Simulation summary

Formula & Space group & Case & Functional & Remark & Result & experimental value \\
\hline
In2SnGeGa2Se6 & Amm2 & - & PBEsol & - & theoretical band gap 0.00 eV & - \\
Co4Sn5 & C2/m & - & r2SCAN & - & formation enthalpy 0.06 eV/atom & - \\
Pa$_3$BiTl$_4$O$_{12}$ & Im$\bar{3}$m & - & r2SCAN & - & electron band mass 0.73 m_e & - \\
Co$_2$USi$_2$ & Fmmm & - & r2SCAN & - & density of states within about 0.4 eV of the Fermi energy 0.670 states/eV per atom; spin polarization around the Fermi energy 17.06 %; largest single-site spin moment (m$_{max}$) 2.107 Bohr magnetons & - \\
double perovskite YSr$_2$SbO$_6$ & - & external pressure of 8 GPa & mBEEF & - & theoretical band gap 5.16 eV & - \\
rubidium hexachloroplumbate(IV) (Rb$_2$PbCl$_6$) & Fm$\bar{3}$m & - & HSE06 & - & theoretical min. direct gap 2.395 eV & - \\
SnGa$_6$Te$_{10}$ & C2 & - & r2SCAN+rVV10 & - & EFG V$_{zz}$ (Sn) 2.98 ×10²¹ V/m²; η$_Q$(Sn) 0.22 & - \\
Ba$_2$GdC$_2$O$_6$F$_3$ & Pbcn & 600 K & r2SCAN & - & median free path of the heat carriers 9.0 nm; κ-weighted median phonon speed 2.2 km s⁻¹; median lifetime of the phonons responsible for heat conduction 4.0 ps & - \\
MoSi2-type Au$_2$Al & - & - & HISS & - & theoretical band gap 0.00 eV & Au2Al (phase not stated): band gap = 0 eV (metallic, no gap) \\
Ta$_3$Ti$_4$Al$_3$Ca$_{10}$Si$_{10}$O$_{50}$ & P$\bar{1}$ & - & r2SCAN & - & E$_{hull}$ 3 meV atom⁻¹; E$_{coh}$ 6.58 eV/atom; density ρ 4.16 g cm⁻³; ΔH$_f$ (incl. SOC) -3.294 eV/atom; cohesion energy calculated with SO coupling 6.56 eV/atom & - \\
ordered WS$_{0.25}$Te$_{1.75}$ & P3m1 & - & r2SCAN+rVV10 & - & cell volume per atom 24.6 A^3/atom & - \\
SnNb2O6 & C2/c & - & HSE06 & - & theoretical band gap 2.66 eV & band gap = 2.4 eV \\
plutonium(III) iodide (PuI$_3$) & Cmcm & - & r2SCAN+rVV10 shifted to the HSE06 gap & - & theoretical optical absorption onset relative to E$_g$ 0.03 eV; direct absorption onset at α = 10 μm⁻¹ 2.37 eV; 589 nm absorption coefficient due to k-conserving transitions 2.1 per μm; ideal solar cell efficiency η (thickness L = 0.5 μm, direct absorption) 21.7 % & - \\
scheelite-type strontium tungsten oxide & - & -3.6% (110) biaxial strain, out-of-plane dimension fixed & HSE06 & doubtful: two programs disagree under PBEsol & total energy per atom referenced to zero strain 22.81 meV atom⁻¹ & - \\
orthorhombic silicon diphosphide & Pbam & - & G0W0@r2SCAN, before the exciton & - & theoretical G₀W₀ quasiparticle gap (excitonic effects neglected) 2.10 eV & - \\
Al$_2$Te$_5$ & I4/m & - & r2SCAN+rVV10 & - & 11 component of the elastic stiffness tensor in Voigt notation 48.4 GPa; 12 component of the elastic stiffness tensor in Voigt notation 0.9 GPa; 13 component of the elastic stiffness tensor in Voigt notation 11.9 GPa; 33 component of the elastic stiffness tensor in Voigt notation 71.9 GPa; 44 component of the elastic stiffness tensor in Voigt notation 19.8 GPa; 66 component of the elastic stiffness tensor in Voigt notation 18.2 GPa & - \\
Cd$_3$Mg$_2$TeS$_4$ & I$\bar{4}$m2 & substitutional aluminum impurity at the magnesium site ($\mathrm{Al_{Mg}}$) & r2SCAN+rVV10 with HSE06 band edges & - & (+/0) donor level above the valence band 1.73 eV; (+/0) donor level below the conduction band 0.04 eV & - \\
Ga$_4$Rh$_2$Mg & P4$_2$/mnm & - & r2SCAN & - & imaginary part of the interband dielectric function at 3 eV 18; imaginary part of the interband dielectric function at 5 eV 9.4 & - \\
MnTlK$_2$I$_6$ & P1 & - & r2SCAN+U+rVV10 & - & cell volume per atom 39.9 A^3/atom & - \\
Sn$_2$ZrSc$_3$ & Cmmm & - & r2SCAN & - & unscreened plasma frequency 2.62 eV; rms band velocity at the Fermi level 3.27 ×10⁵ m/s; interconnect figure of merit ρλ 25.1 ×10⁻¹⁶ Ω m²; lowest plasma frequency ω$_p$ 1.98 eV; Drude plasma energy (maximum over directions) 3.05 eV; ρλ product along the best axis 19.9 ×10⁻¹⁶ Ω m² & - \\
In$_3$Hg$_2$Li$_3$Te$_8$ & P$\bar{4}$ & - & SevenNet-l3i5 (machine-learned potential) & - & formation enthalpy -0.53 eV/atom & - \\
Ni3Ti-type Pt$_3$Ti & - & - & r2SCAN & - & lattice parameter a 5.551 Å; unit cell dimension c 9.039 Å; density ρ 17.44 g cm⁻³; mean distance to the closest neighbouring atom 2.770 Å; separation of the closest pair of atoms 2.770 Å & a = 5.52, c = 9.029 Å (D0_24, Ni3Ti type) \\
Zn$_4$Ir$_4$La$_3$ & Immm & - & r2SCAN & - & EFG V$_{zz}$ (Zn) 2.02 ×10²¹ V/m²; η$_Q$(Zn) 0.84; magnitude of the Zn quadrupole coupling constant 5.96 MHz; highest Zn NQR frequency 1.62 MHz & - \\
Sn$_4$AgIr$_3$Sr$_2$ & P$\bar{4}$m2 & neutral iridium antisite on the tin site ($\mathrm{Ir_{Sn}}$) (site 2 of 3), calculated in a cell of 30 atoms & PBEsol & - & density of states within about 0.4 eV of the Fermi energy 0.662 states/eV per atom & - \\